DFT results

crystal, space group, case, functional, remark, result, lab value
FeMnTi2, "P4/mmm, tetragonal", -, r2SCAN + SOC, -, μ_orb of Ti (spins ∥ a) -0.009 Bohr magnetons, -
Y2PS, "R-3m, rhombohedral", -, r²SCAN, -, room-temperature resistivity 15 uOhm cm, -
NbInS2, "P-6m2, hexagonal", -, "r2SCAN+rVV10, with independent particles", -, thin-film extinction coefficient (k) at λ = 365 nm 2.10; optical constant n of the film at a wavelength of 365 nm 2.43, -
ottemannite tin sesquisulfide, -, -, r2SCAN+rVV10, -, calculated electronic band gap 0.8 eV, "band gap = 1.14 eV (powder, optical measurement)"
scandium oxybromide (ScOBr), "Pmmn, orthorhombic", "V_Sc (q = 0), Sc-rich", r2SCAN+rVV10, -, unrelaxed formation energy E_f 13.83 eV, -
C9H9BrCuN5, P-1, -, r2SCAN+rVV10 shifted to the HSE06 gap, -, static refractive index n(0) 1.83; optical dielectric constant 3.34; refractive index n (λ = 589 nm) 1.88; long-wavelength refractive-index anisotropy 0.408; optical anisotropy Δn (589 nm) 0.462; V-number 22, -
Cu2MgSiSe4, Pmn21, Al on Si's site, r2SCAN with HSE06 band edges, -, E(0/−) - E_VBM 0.11 eV; E_CBM - E(0/−) 1.99 eV, -
Y3Ga0.75Al0.25C, Pm-3m, random alloy, r²SCAN, -, average volume per atom 23 Å3/atom, -
Al2Y5O2, "Imma, orthorhombic", -, GGA-PBEsol, -, ΔEf -1.5 eV atom⁻¹, -
BiPd6Ba2Sb, "C2/m, monoclinic", -, r2SCAN+rVV10, -, ρ × λ (worst axis) 32.4 ×10⁻¹⁶ Ω m², -
HSeF, P1, -, r2SCAN+rVV10, -, ΔEf -1.0 eV atom⁻¹, -
TaTi2Sb, "Ama2, orthorhombic", -, r²SCAN, -, ΔEf -0.3 eV atom⁻¹, -
WMo3Se4Te4, P3m1, -, rVV10, without LO-TO splitting, highest optical phonon frequency at Γ 318 cm^-1, -
Zr3Zn, "P-6m2, hexagonal", -, HSE06, -, calculated electronic band gap 0.0 eV, -
LaPS4, "P21/c, monoclinic", -, r2SCAN+rVV10 shifted to the HSE06 gap, -, static refractive index n(0) 2.26; optical dielectric constant 5.10; refractive index n (λ = 589 nm) 2.36; long-wavelength refractive-index anisotropy 0.116; optical anisotropy Δn (589 nm) 0.136; V-number 18, -
EuLaNaH6, "P3, trigonal", -, r²SCAN, -, magnetic moment per atom 0.8 Bohr magnetons per atom, -
Na2CeBr6, R-3, -, r2SCAN+rVV10, -, elastic stiffness constant C15 -2.0 GPa, -
paraelectric hexagonal YMO, "P63/mmc, hexagonal", "(10-10) facet, outermost layer MnO2, subsurface Y2O2, from the bulk band edges", HSE06, -, surface electron affinity χ 3.4 eV, -
C4H10N12O8, "C2/c, monoclinic", -, r2SCAN+rVV10, -, C 2p electron count per atom (filled states) 2.3; occupied C 2p band centre relative to the VBM -5.85 eV; H 1s electron count per atom (filled states) 0.5; occupied H 1s band centre relative to the VBM -6.35 eV; O 2p electron count per atom (filled states) 4.5; occupied O 2p band centre relative to the VBM -3.58 eV, -
GaAuZr, "F-43m, cubic", -, HSE06, -, me* 0.36 mₑ, -
GaLiCs2P2, "Ibam, orthorhombic", -, r2SCAN+rVV10, -, in-plane conduction-band effective mass 0.51 mₑ; electron effective mass mn* (density of states) 0.92 mₑ; effective density of states in the conduction band at 300 K 2.2e+19 cm^-3; energy distance from the lowest conduction band to the next 0.29 eV; mh 1.3 mₑ; hole eff. mass (in-plane) 0.86 mₑ, -
Ga3InP3Sb, Amm2, -, GFN1-xTB (tight binding), -, Voigt–Reuss–Hill shear modulus 31.46 GPa; Hill-averaged Young's modulus 82.09 GPa; Poisson's ratio (Hill) 0.305; empirical-model Hv 4.751 GPa; polycrystalline longitudinal sound velocity 4.939 km/s; aggregate shear-wave velocity VS 2.618 km/s, -
ordered Cd0.25Hg0.75S0.5Te0.5, "R3m, rhombohedral", "(11-20) facet, 6.6 Å film", HISS, -, calculated electronic band gap 1.9 eV, -
"largely disordered Al/amorphous ZrO2, interfacial oxygen 4.5 nm⁻²", -, -, r²SCAN, a learned potential made the glass; this method failed its lab check, metal gate effective work function 3.542 eV, -